tetragonal Hf3 Pd2 Ru1 in P4/mmm, #123; DFT-r2SCAN; total magnetic moment per atom: 0.0 μ_B/atom
trigonal Ag2 Gd1 Ho1 O4 in P$\bar{3}$m1, #164; DFT-HSE06 (remark: 4f levels left out); calculated minimum vertical gap between the valence and conduction bands: 3.87 eV
tetragonal Al3 Ge3 Ni4 Ru2 in I4/mmm, #139; DFT-HSE06; calculated band-gap energy: 0.0 eV
orthorhombic As2 Co1 Ni3 in Ibam, #72; DFT-r2SCAN; unscreened plasma frequency: 3.52 eV; rms electron group velocity at E$_{F}$: 3.42 ×10⁵ m/s; product of electrical resistivity ρ and carrier mean free path λ: 15.4 ×10⁻¹⁶ Ω m²; ħω_p,min: 2.14 eV; ω$_{p}$,max: 4.04 eV; figure of merit ρλ along the optimal transport axis: 12.0 ×10⁻¹⁶ Ω m²
rhombohedral As1 H1 Sr1 in R3m, #160, +1.5% biaxial strain in (0001), no Poisson relaxation; DFT-r2SCAN; average electron effective mass: 0.39 m0
Zr(0001)/CaS(100); r²SCAN+rVV10 (remark: this method failed a lab check: work of separation); work of separation (WoS): 1.17 J/m2
rhombohedral Ga1 S1 Sb3 Te5 in R3m, #160, under 2 GPa; rVV10; volume: 30 Å³ per atom
La3Sn2Ge2 in Immm; DFT-r2SCAN; Re(ε) at 633 nm: 2.9; absorptive part ε$_{2}$ of the complex permittivity for 633 nm light: 13
cubic C(100)/BaO(100), lattice match 2; r²SCAN+rVV10; shortest interfacial contact distance: 2.88 angstrom
monoclinic Li3 Ni2 O6 Sb1 in C2/m, #12; DFT-HSE06; max. abs. magnetic moment per Ni atom (within atomic spheres): 1.70 μ_B [observed: ordered moment 1.62 μB (for Ni, at a low temperature, by neutron diffraction, on a powder)]
(010)-oriented monoclinic Ga1 Ni4 Ta1 surface in C2/m, #12, film thickness 3.9 Å; HSEsol; work function Φ: 4.8 eV
orthorhombic F2 Fe1 in Pbcn, #60; r²SCAN+U; volume: 12 Å³ per atom [observed: F2 Fe1 (P42/mnm): volume 12.17 Å³/atom (diffraction)]
tetragonal Fr4 Se4 Ti1 in I$\bar{4}$2m, #121; r²SCAN+rVV10 shifted to the HSE06 gap; long-wavelength index of refraction: 2.07; high-frequency dielectric constant ε$_{∞}$: 4.26; refractive index at a wavelength of 589 nm: 2.20; birefringence in the long-wavelength limit: 0.014; birefringence value (Δn) at λ = 589 nm: 0.016; Abbe number V$_{d}$: 8.7
cubic Al1 Mo1 Nb1 Ti1 in F$\bar{4}$3m, #216; DFT-r2SCAN; reflectance at a wavelength of 450 nm: 55 %; reflectance at a wavelength of 550 nm: 54 %; reflectance at a wavelength of 633 nm: 53 %; reflectance at a wavelength of 650 nm: 54 %
Fr2RbAsI6 in Fm-3m; r²SCAN+rVV10; formation energy relative to the convex hull: 80 meV per atom; density: 4.73 g cm⁻³; E$_{form}$ (SOC): -1.072 eV per atom
monoclinic Be1 Cd1 Se2 in Cm, #8; DFT-r2SCAN; Bader volume averaged over Cd sites: 21.0 Å3; Bader volume averaged over Be sites: 2.5 Å3; Bader volume averaged over Se sites: 32.9 Å3
LaPO4 in P6222; DFT-r2SCAN; rate of change of the band gap with pressure: 84.9 meV/GPa; calculated volume deformation potential of the band gap a$_{V}$: -8.18 eV; calculated volume deformation potential of the minimum direct band gap: -8.16 eV; bulk modulus: 96.4 GPa [observed: LaPO4 (P21/c): bulk modulus 117 GPa (polycrystal)]
tetragonal Ge1 Si3 in P$\bar{4}$m2, #115, +1.5% biaxial strain in (001), no Poisson relaxation; GFN1-xTB (tight binding); ΔE vs. the undeformed cell: 5.480 meV per atom; mean in-plane stress (negative in compression): 2.480 GPa
hexagonal C2 Cr1 Y1 in P6$_{3}$/mmc, #194; DFT-r2SCAN; total magnetic moment per atom: 0.0 μ_B/atom
monoclinic C2 Cl1 F1 La2 N4 in Pm, #6; r²SCAN+SOC; calculated band-gap energy: 3.6 eV
anti-Ruddlesden–Popper Ca$_{4}$Bi$_{2}$O, antisite bismuth on the oxygen sublattice; r²SCAN+rVV10 with HSE06 band edges; (0/-) CTL above the VBM: 1.04 eV; (0/-) CTL below the CBM: 0.39 eV
monoclinic Ca1 Mo1 N3 in C2/m, #12, hole transport; r²SCAN + SOC (remark: The undoped crystal's own electrons and holes change the coefficient by 10 μV/K or more up to 10¹⁹ per cm³ at 900 K, and the second set's often at heavier doping and lower temperature too. Those values hang on the gap, and on giving electrons and holes the same relaxation time. r2SCAN usually makes a gap too narrow. HSE06 gives these bands a gap of 1.73 eV); maximum PF/τ at 300 K: 34 ×10¹⁰ W/(m K² s); maximum PF/τ at 600 K: 39 ×10¹⁰ W/(m K² s); maximum PF/τ at 900 K: 39 ×10¹⁰ W/(m K² s)
Pt$_{2}$Si(101)/t-ZrO$_{2}$(001); r²SCAN+rVV10; shortest interfacial contact distance: 1.75 angstrom; interface dipole Δ: 0.86 eV
tetragonal Au1 Ba1 Ga1 Ge2 in I$\bar{4}$m2, #119; DFT-r2SCAN; N_5d(E$_{F}$) of Ba in states/(eV·Ba atom): 0.17; N_5d(E$_{F}$) of Au in states/(eV·Au atom): 0.081; N_4s(E$_{F}$) of Ga in states/(eV·Ga atom): 0.087; N_4p(E$_{F}$) of Ga in states/(eV·Ga atom): 0.13; N_4s(E$_{F}$) of Ge in states/(eV·Ge atom): 0.031; N_4p(E$_{F}$) of Ge in states/(eV·Ge atom): 0.28